PBE predicts that EuP2N4 [Ama2] has a density of 5.19 g/cm³, an energy above competing phases of -207 meV/atom and a cohesive energy of 5.08 eV/atom.
a learned potential, quasi-harmonic to first order, on a structure that the potential relaxed and DFT didn't gives hexagonal VNiP [No. 189] a mean linear thermal expansion at 300 K by a learned potential of 9.4 10⁻⁶/K, a mean linear thermal expansion from 300 to 1000 K by a learned potential of 10.4 10⁻⁶/K, a mean Grüneisen parameter at 300 K by a learned potential of 1.86, a thermal pressure coefficient at 300 K by a learned potential of 5.75 MPa/K, a thermal expansion along a at 300 K by a learned potential of 11.1 10⁻⁶/K and a thermal expansion along b at 300 K by a learned potential of 11.1 10⁻⁶/K.
r2SCAN predicts that tetragonal Ta$_3$S [No. 129] has a density of 13.49 g/cm³, a cohesive energy of 7.22 eV/atom and a states at Fermi level of 0.583 per eV per atom.
DD-RSH-CAM predicts that orthorhombic lithium metaborate (LiBO$_2$) [No. 33] has a theoretical band gap of 12.46 eV. Measurements on LiBO2 (P21/c) find an optical gap of 7.56 eV (vacuum-UV transmission cutoff).